DFT results

| compound | symmetry | system | theory | theoretical band gap Eg [eV] | measured |
|---|---|---|---|---|---|
| C₁₄H₆Cl₂F₄N₆ | No. 14 | - | HSE06 | 2.66 | - |
| Rb₃KCl₄F₄ | No. 38 | +1.8% shear strain between [001] and [100] | HSE06 | 4.70 | - |
| rutile-type SiO₂ | - | - | HSE06 | 7.66 | optical gap 8.75 eV (single crystal, 290 K, optical absorption threshold) |
| BiSc₄Ag₂AsSe₄ | No. 21 | - | HSE06 | 2.03 | - |
| AuPS₂ | No. 8 | +0.8% uniaxial strain along [001] | rVV10 | 0.31 | - |
| InScS₃ | No. 36 | - | HSE06 with spin-orbit coupling | 2.67 | - |
| Al₈CoZn₃O₁₆ | No. 115 | - | HSE06 | 5.04 | - |
| Pt4Ni3Sn | I4/mmm | (100) surface, 7.8 Å film | PBEsol | 0.00 | - |